According to r2SCAN, disodium trisulfide (C2/c) has a r2SCAN high-frequency relative permittivity of 4.16.
At the PBEsol level, Ta4NiCo (I422) (uniaxial ε_[001] = +1.5%, ε⊥ = 0) shows a density of states N(E) averaged over approximately EF ± 0.2 eV of 0.951 states/eV per atom, a strain energy per atom of 4.291 meV per atom and an axial stress under uniaxial loading (tensile positive) of 5.881 GPa.
At the PET-OMat-S (machine-learned potential) level, KCo2As2 (I4/mmm) shows an E_f of -0.40 eV atom⁻¹.
At the r2SCAN level, In3Sn3Sb2 (P-4m2) shows a density of 5.54 g/cm^3, a cohesive energy Ec of 2.83 eV atom⁻¹ and a DOS at EF of 0.17 per eV per atom.
At the r2SCAN + spin-orbit coupling level, holes in barium zirconium trisilicate (P-6c2) shows an absolute Seebeck coefficient S(T = 300 K) at doping level N = 1e+18 cm⁻³ of 702 uV/K, an absolute Seebeck coefficient S(T = 300 K) at doping level N = 1e+19 cm⁻³ of 504 uV/K, an absolute Seebeck coefficient S(T = 300 K) at doping level N = 1e+20 cm⁻³ of 305 uV/K and an absolute Seebeck coefficient S(T = 300 K) at doping level N = 1e+21 cm⁻³ of 113 uV/K.
At the r2SCAN level, CaLa2Pt (R3m) shows a hyperbolic window width of 0.00 eV and an average imaginary part of the interband relative permittivity (800–2500 nm) of 37.
At the r2SCAN+rVV10 level, UHBr2 (R3m) shows an E_hull of 0.0 meV per atom, a cohesive energy Ec of 4.19 eV atom⁻¹, a density of 6.89 g/cm^3 and a ΔHf (incl. SOC) of -1.335 eV atom⁻¹.
At the r2SCAN level, CdScAu (P-62m) (with the lattice vectors of MgScAu) shows a density of states N(E) averaged over approximately EF ± 0.2 eV of 0.743 states/eV per atom.
At the HSEsol level, ZrNb3N4 (I4/mmm) shows a density of states N(E) averaged over approximately EF ± 0.2 eV of 0.389 states/eV per atom.
At the HSE06 level, VRh5Pt6 (Immm) shows a theoretical E_gap of 0.00 eV.
According to r2SCAN + spin-orbit coupling, Fe2WO6 (Pnnm) has a magnetocrystalline anisotropy constant of 0.43 MJ/m³ and a magnetocrystalline anisotropy energy of 0.14 meV per magnetic atom.
At the N12 level, Cu3Au-type CrPt3 shows a density of states N(E) averaged over approximately EF ± 0.4 eV of 1.155 states/eV per atom, a near-EF spin polarization of 58.52 % and a maximum local spin moment of 2.597 μB. Experimentally, it has an ordered moment of 2.88 μB (for Cr, polarized neutron diffraction).
At the DD-RSH-CAM level, a cadmium-on-tellurium antisite defect (Cd_Te) in Mg3CdTe4 (P-4m2) shows a (2+/1+) level relative to the valence band maximum of 1.81 eV, a (2+/1+) level's depth below the conduction band minimum of 1.59 eV, a (1+/0) level relative to the valence band maximum of 1.86 eV, a (1+/0) level's depth below the conduction band minimum of 1.54 eV, a (0/1−) level relative to the valence band maximum of 2.68 eV and a (0/1−) level's depth below the conduction band minimum of 0.72 eV.
According to r2SCAN+rVV10, Pt(111) on Li2O(111) (antifluorite structure) has an equilibrium interface separation deq of 2.44 Å.
At the r2SCAN level, Mg in place of Al or Ga at the interface of AlN on GaN(0001) (2.85×10¹⁴ per cm²) shows a site energy when replacing gallium in the interior of GaN, with the main interface site taken as zero of 0.07 eV, an energy to move the impurity from the main interface site to the Ga site in the fifth GaN atomic layer of 0.04 eV, a ΔE vs. main interface site (Ga site, 3rd atomic layer of GaN) of 0.01 eV, an E(Ga site, 1st atomic layer of GaN) − E(main interface site) of 0.00 eV, a substitutional impurity energy on the aluminum site in the second atomic plane of AlN, referenced to the principal interface site of 0.03 eV and a site energy when replacing aluminum in the interior of AlN, with the main interface site taken as zero of 0.24 eV.
According to r2SCAN+rVV10, monolayer Bi2Se3 on Ta(111) (remark: the sheet didn't stay whole) has an unrelaxed W_sep of 5.90 J m-2, an interfacial separation d_int of 0.878 Å, a WF of the contact of 3.92 eV and a change in vacuum level upon adsorption of the 2D material of 1.26 eV.